a (100)-oriented AcPt₂Si₂ surface (P4/nmm) was studied in r2SCAN, where its vacuum work function equals 3.78 eV.
Within PBE+D3(BJ), B4N3P (R-3m) is found to have a cell volume per atom of 10.9 Å^3/atom.
A neutral As interstitial in GaAl5As6 (C2/m) (36-atom cell, from the pure elements) was studied in PW91 (remark: doubtful: it includes the strain energy of another functional's geometry), where its formation energy E_f equals 1.58 eV.
O₆P₂Sr₅V₂ (P6₃/mmc) was studied in r2SCAN+U, where its net magnetization equals 0.00 μB per atom.
Within PBE, VCr4ReAs2 (P-4m2) is found to have a net magnetization of 0.00 μB per atom.
Within r2SCAN, perovskite-type O₃RbTa (remark: without LO-TO splitting) is found to have a highest phonon wavenumber at q = 0 (without LO–TO splitting) of 485 1/cm.
CoCuIn2 (Fm-3m) was studied in PBEsol, where its cell volume per atom equals 15.3 Å^3/atom.
Within PBEsol, AlB2-type B₂V (P6/mmm) (uniaxial strain ∥ [112̄0]: +1.5%) is found to have a minimum optical phonon frequency ω_min at the Γ point (imaginary modes negative) of 469.2 1/cm, an e-ph coupling constant of 0.315 and an electronic MFP λe (T = 300 K) of 9.676 nm.
TiAl (Cmcm) was studied in r2SCAN, where its formation energy equals -0.39 eV/atom. Measurements on TiAl (P4/mmm) find a formation enthalpy of -75 kJ/mol, or -0.389 eV/atom (298 K).
N₃WY (P2₁2₁2₁) was studied in HSE06, where its calculated min. direct gap equals 1.63 eV.
Within HSE06, 6R-I₂Pb (R3̄m) is found to have a calculated VBM–CBM gap of 2.95 eV. Experiment gives I2Pb (hexagonal, P-3m1) a band gap of 2.32 eV (298 K).
Within r2SCAN, a (001)-oriented surface of galena (PbS) (12.0 Å thin film) is found to have a surface electron affinity of 2.87 eV. In the lab, PbS (Fm-3m) shows a surface electron affinity of 4.6 eV (300 K).
A sheet of YCl (R-3m) (1 layer) was studied in r2SCAN+D3(BJ), where its energy of cleavage equals 0.22 J m⁻².
Within r2SCAN, of the electrons alone, brannerite-type CdV2O6 (C2/m) is found to have an optical birefringence of 0.343 and a n of 2.349.
Within HSE (32% exact exchange) with Kumagai-Oba charge correction, Al₂₇Ga₂₁N₄₈ doped with tin is found to have an ε(+/−) depth of 0.357 eV, a defect correlation energy U of -0.230 eV and an optical ionisation energy (E_opt) of 1.85 eV.
Ag₃Cu₃Sn₂ (P6̄m2) was studied in PBEsol, where its C33 equals 169.7 GPa, its C44 equals 43.85 GPa, its Poisson's ratio νH in the Hill approximation equals 0.358, its polycrystalline longitudinal sound velocity equals 4.043 km s⁻¹, its transverse wave speed cT in a polycrystalline solid equals 1.899 km s⁻¹ and its Debye characteristic temperature from elastic data equals 251.8 K.
Within diffusion Monte Carlo on cohesion (with LDA's fixed nodes, against r2SCAN), trigonal As₂Mg₃ is found to have a DMC correction to the cohesive energy of -0.13 eV/atom.
Within PBEsol, IrPt (P-6m2) (remark: doubtful) is found to have a ρ(300 K) of 18.2 μΩ cm.
Within PBEsol, NiTe₂Ti₃Zr₃ (P6̄2m) is found to have an electrical resistivity of a square nanowire 8 nm wide at room temperature of 29.2 μΩ cm.
Within SCAN, Al₂CaO₆Zr (P4/mmm) is found to have a minimum optical phonon frequency ω_min at the Γ point (imaginary modes negative) of -240.7 1/cm.
BeSeTeZn (P3m1) ((0001) plane strained biaxially by -0.75%) was studied in PBEsol, where its elastic strain energy equals 1.183 meV/atom and its average in-plane stress (tensile positive) equals -1.065 GPa.
Within r2SCAN, Bi₂HgS₄ (C2/m) is found to have a cell volume per atom of 29.7 Å^3/atom.
Within r2SCAN, BaFeH₆Na₂ (F4̄3m) is found to have a cell volume per atom of 11.4 Å^3/atom.
Within PBEsol, ringwoodite (Mg₂O₄Si) (at 2.5 GPa) is found to have a minimum optical phonon frequency ω_min at the Γ point (imaginary modes negative) of 205.5 1/cm, a mean phonon thermal conductivity κph at a temperature of 300 K of 35.80 W/m-K and a Tr(κL)/3 at room temperature with zero isotopic mass variance of 36.98 W/m-K. In experiments on Mg2O4Si (forsterite, Pnma) at ambient pressure, the thermal conductivity is 5.06 W/(m K) (293 K).
Within r2SCAN, MgSiO3 (Pm-3m) is found to have a formation energy of -2.62 eV/atom. In experiments on MgSiO3 (Pbca), the formation enthalpy is -1546 kJ/mol (298 K).
CsTlF3 (Fm-3m) was studied in r2SCAN+rVV10, where its density ρ equals 6.12 g cm⁻³ and its atomization energy per atom equals 3.63 eV/atom.
Within r2SCAN, In₃Li₇Rh₆ (R3̄m) is found to have a net magnetization of 0.00 μB per atom.
MoTe₂ with Nb impurities at 10^19.8 cm⁻³, grown at 700 °C under conditions corresponding to 0.7 on a scale from anion-poor (0) to anion-rich (1) was studied in r2SCAN, where its log10 of the free hole concentration p in cm⁻³ equals 19.80, its thermal ionisation energy of the acceptor equals 0.0649 eV and its supersaturation of the dopant equals -0.395 eV.
Ti2TcO6 (Imm2) was studied in r2SCAN+U, where its calculated VBM–CBM gap equals 1.18 eV.
olivine AsFeLiO₄ (Pnma) was studied in r2SCAN+U, where its cell volume per atom equals 11.2 Å^3/atom.
wurtzite CdS (P6₃mc) (at 2 GPa) was studied in PBEsol, where its minimum optical phonon frequency ω_min at the Γ point (imaginary modes negative) equals 36.92 1/cm, its mean phonon thermal conductivity κph at a temperature of 300 K equals 10.81 W/m-K, its phonon thermal conductivity perpendicular to the c-axis at room temperature equals 10.53 W/m-K, its lattice contribution to the c-axis thermal conductivity at room temperature equals 11.39 W/m-K and its Tr(κL)/3 at room temperature with zero isotopic mass variance equals 11.31 W/m-K. As measured, CdS (P63mc) at ambient pressure has a thermal conductivity of 20 W/(m K) (283 K, handbook value) and a thermal conductivity of 20 W/(m K) (along c, 300 K). As measured, CdS (greenockite, P63mc) at ambient pressure has a thermal conductivity of 14 W/(m K) (in the basal plane).
Within r2SCAN, Ag₃BO₃-II (R3̄c) is found to have a formation energy of -1.02 eV/atom.